r2SCAN gives Mg14AgSn in P4/mmm, #123 an optical dielectric constant (real part, 633 nm) of -29 and a dielectric loss factor ε″ at 633 nm wavelength of 13. r2SCAN predicts that Hf2Rh6B in Fm-3m, #225 has an average Bader charge of Hf of 1.84 e, an average Bader charge of Rh of -0.64 e and an average Bader charge of B of 0.19 e. PBEsol gives Ti2Rh in I4/mmm, #139 (-2.4% (001) biaxial strain) a calculated band-gap energy of 0.00 eV. In experiments on unstrained Ti2Rh (phase not stated), the band gap is 0 eV (a metal, no gap). r2SCAN predicts that Sc4IrPd2 in R-3m has an incompressibility of 104 GPa. PBEsol+SOC gives CaCoMnGe2 in I-4m2 (+1.5% biaxial strain in the (001) plane) a calculated band-gap energy of 0.00 eV. HSE06 gives a configurationally random alloy of Ba2Y0.75Tm0.25RuO6 in Fm-3m, #225 (remark: 4f levels left out) a calculated band-gap energy of 2.19 eV. r2SCAN predicts that wurtzite-derived Zn3WN4 has a r2SCAN phonon thermal conductivity in the a direction at 300 K from Boltzmann transport theory of 36.89 W m-1 K-1, a component of the lattice thermal conductivity tensor along b at 300 K (DFT-r2SCAN, BTE) of 33.02 W m-1 K-1, a κL along c at 300 K (r2SCAN-BTE) of 41.08 W m-1 K-1, a phonon MFP at 50% of cumulative κL at 300 K from the Boltzmann transport equation with r2SCAN of 208.7 nm, an average LTC at 300 K excluding isotope scattering, from r2SCAN Boltzmann transport calculations of 41.97 W m-1 K-1 and a 4ph scattering rate Γ_4ph normalised by the total rate for heat-carrying modes at 300 K (BTE with r2SCAN force constants) of 9.0 %. r2SCAN predicts that SrY2Se4 in Fd-3m, #227 has a min. optical phonon freq. at Γ (imag. as negative) of 50.15 1/cm, a relative permittivity εr (electronic contribution, averaged over directions) of 4.986, an orientationally averaged refractive index in the long-wavelength limit of 2.233 and a birefringence (ne − no) of 0.000. r2SCAN gives ScNi in Pm-3m, #221 a relative increase in electrical resistivity with temperature at 300 K of 0.36 % per K, a volume resistivity at 77 K of 1.4 μΩ cm, a 8 nm wire resistivity at 300 K along the best of three axes of 13 μΩ cm, a current-weighted average electron MFP ⟨ℓ⟩ at 300 K of 9.0 nm, a τ_Drude (300 K) of 14 fs and an electronic thermal conductivity from the Wiedemann–Franz law at 300 K of 88 W m-1 K-1. r2SCAN+rVV10 gives bixbyite Lu2O3(110) with a tetragonal PdHg(110) overlayer (remark: this method failed a lab check: work of separation) an interface separation energy of 0.92 J/m^2. r2SCAN+rVV10 gives Cs2Mn3Te4 in Ibam, #72 a largest on-site spin moment (sphere-integrated) of 4.32 μ_B and a total energy of the lowest non-AM ordering minus that of the lowest AM ordering of -108 meV per magnetic atom. r2SCAN gives PbTiSbO6 in P-31c, #163 a N(EF) with SOC of 0.30 per eV per atom. r2SCAN gives Ba2Pd5Ge4 in Fmmm, #69 a V/N of 21.4 Å3/atom. Measurements on Ba2Pd5Ge4 (Cmce) find a volume of 20.69 Å³/atom (173 K, diffraction). r2SCAN predicts that a (10-2)-oriented surface of ordered MnGe0.5Si0.5 in P2_1, #4 has a surface energy of 1.34 J/m^2. r2SCAN+U+rVV10 predicts that VCl2F in C2/m has an average Bader volume of V of 8.7 Å3, an average Bader volume of Cl of 27.9 Å3 and an average Bader volume of F of 13.4 Å3. PBEsol predicts that NiPdAuZn3 in I4/mmm, #139 (-1.5% (110) biaxial strain) has a calculated band-gap energy of 0.00 eV.